Calculated properties

Crystal	Space group	System	measured	Method	Remark	Static dielectric constant
Mn5O12Ti	C2/m	-	-	r2SCAN+U+rVV10 and HSE06	-	17.5
thortveitite (O7Sc2Si2)	C2/m	-	-	r2SCAN meta-GGA	-	9.8
F6MnNa3	P2_1/c	-	-	r2SCAN+U and HSE06	-	6.6
Ge4O9Sr	P321	-	-	r2SCAN meta-GGA	-	12.5
TaVO4	P2/c	-	-	r2SCAN+U and HSE06	-	21.8
F4SeY2	R-3m	-	-	r2SCAN meta-GGA	-	16.2
Rb2Na2IrO4	P21/c	-	-	r2SCAN and HSE06	-	8.2
Br3ClCs2Yb	Immm	-	-	GGA-PBEsol	-	8.1
AcLi2NaP2	P-3m1	-4.5% biaxial strain in the (0001) plane, other dimensions held	-	r2SCAN meta-GGA	-	20.2
Li7O6Ta	R3	-	-	r2SCAN meta-GGA	-	12.3
GaGeLiS3Se	P1	-	-	r2SCAN meta-GGA	-	7.8
BiF10Nb	P-1	-	-	r2SCAN and r2SCAN+rVV10	-	6.7
InSiTe3	P-31m	-	-	r2SCAN+rVV10	-	17.3
ZnHfO3	R3c	+1.5% uniaxial strain along [1-100], other dimensions held	-	r2SCAN meta-GGA	-	32.3
MgH2P2O6·4H2O	P-1	-	-	r2SCAN and r2SCAN+rVV10	-	4.9
B3FMg5O9	Pnma	-	-	r2SCAN meta-GGA	-	6.9
YTiO3	Cc	-	YTiO3 (orthorhombic GdFeO3-type perovskite, Pnma): static permittivity 17.7 (single crystal, along b, 25 K, far-infrared spectroscopic ellipsometry)	r2SCAN+U and HSE06	-	20.8
NiO6RhSr2	I4/m	-	-	r2SCAN+U and PBEsol+U	-	26.9
Ba2BeN2	I4/mmm	-1.5% uniaxial strain along [100]	-	GGA-PBEsol	doubtful	42.6
RhSnS	P21/c	-	-	r2SCAN meta-GGA	-	33.8
CrHgO6Pb2	P-1	-	-	r2SCAN and r2SCAN+rVV10	-	14.6
CrI3	R-3	-	-	r2SCAN+U+rVV10 and HSE06	-	6.6
AsBaLi	P-6m2	-	-	r2SCAN and r2SCAN+rVV10	-	19.5
AgF2K	P6_3/mmc	-3% biaxial strain in the (11-20) plane	-	r2SCAN+D3(BJ)	-	6.8